Calculated properties

PET-OMAD-S (machine-learned potential) predicts that Rh5Pt3 (P4/mmm, tetragonal) (remark: without LO-TO splitting) has a highest Γ-point phonon frequency of 238 cm^-1.
r2SCAN gives Sc3TaO7 (Cmcm, orthorhombic) (remark: has imaginary modes; without LO-TO splitting) a highest Γ-point phonon frequency of 937 cm^-1.
MACE-MPA-0 (machine-learned potential) gives RuPdGa2 (Fm-3m, cubic) (remark: without LO-TO splitting) a highest Γ-point phonon frequency of 169 cm^-1.
r2SCAN gives Mg2ZnHgS4 (P-42m, tetragonal) (remark: without LO-TO splitting) a highest Γ-point phonon frequency of 352 cm^-1.
PBEsol gives V3Te4 (P63/m, hexagonal) (remark: without LO-TO splitting) a highest Γ-point phonon frequency of 293 cm^-1.
r2SCAN gives ZrW2O8 (Pmn21, orthorhombic) (remark: without LO-TO splitting) a highest Γ-point phonon frequency of 1037 cm^-1. Experimentally, ZrW2O8 (P213) has a highest zone-centre phonon of 1030 cm⁻¹ (powder, 298 K, Raman).
r²SCAN+rVV10 gives Sr3BiN (P63/mmc, hexagonal) (remark: without LO-TO splitting) a highest Γ-point phonon frequency of 532 cm^-1.
PET-OMAD-S (machine-learned potential) gives Al4PAs3 (Amm2) (remark: without LO-TO splitting) a highest Γ-point phonon frequency of 396 cm^-1.